Computed values

NaBa$_2$BrO$_6$ in #225 was studied in r2SCAN, where its atomic volume equals 13.7 A^3/atom.
Within r2SCAN, NiS$_2$ in #58 is found to have a modulus of rigidity of 65 GPa and a Young's modulus E of 158 GPa.
1T-Ta$_2$CS$_2$ was studied in r2SCAN, where its mass per unit volume equals 8.75 g/cm³, its E$_{coh}$ per atom equals 6.95 eV/atom and its electronic DOS g(E$_F$) equals 0.27 per eV per atom.
SrHfO$_3$ in #63 was studied in PBE, where its enthalpy of formation equals -3.23 eV/atom. As measured, SrHfO3 (Pnma) has a formation enthalpy of -426.26 kcal/mol, or -3.6969 eV/atom (298 K).
Within HSE06 with spin-orbit coupling, SrSnN2 in R-3m is found to have a theoretical energy band gap of 2.24 eV.
TcF$_4$ in #64 was studied in r2SCAN, where its mass per unit volume equals 4.44 g/cm³, its energy above the convex hull of competing phases equals 57 meV atom⁻¹ and its E$_{coh}$ per atom equals 4.27 eV/atom.
P substituting for Se (next to 3 Ta) in TaWSe4 in P-6m2 (1 in 16) was studied in TPSS, where its DOS near E$_F$ (about ±0.4 eV) equals 0.372 states/eV per atom.
half-Heusler NbRuSb in #216 was studied in PBEsol, where its atomic volume equals 19.1 A^3/atom.
cubic Ag$_2$MoO$_4$ was studied in HSE06, where its theoretical energy band gap equals 3.60 eV. In the lab, Ag2MoO4 (Fd-3m) shows an optical gap of 3.38 eV (the highest of five samples, the lowest being 3.30 eV, at an unstated temperature, by diffuse reflectance, on a powder).
Within r2SCAN, LaPtPb in P-62m is found to have a logarithmic moment ω$_{log}$ of the Eliashberg spectral function at the r2SCAN level of 8.3 meV and a λ × mean-squared phonon energy of 31 meV².
Na$_2$HgO$_2$ in #139 (at 5 GPa) was studied in PBEsol, where its frequency of the lowest Γ-point optical mode (negative values denote imaginary frequencies) equals 101.4 1/cm, its average lattice thermal conductivity at 300 K equals 9.872 W/m-K, its lattice thermal conductivity perpendicular to the c axis at 300 K equals 8.956 W/m-K, its lattice contribution to the c-axis thermal conductivity at 300 K equals 11.70 W/m-K and its average κ$_L$ at 300 K (isotopically pure) equals 9.958 W/m-K.
Within r2SCAN, NaTaF$_6$ in #148 is found to have an enthalpy of formation of -3.47 eV/atom.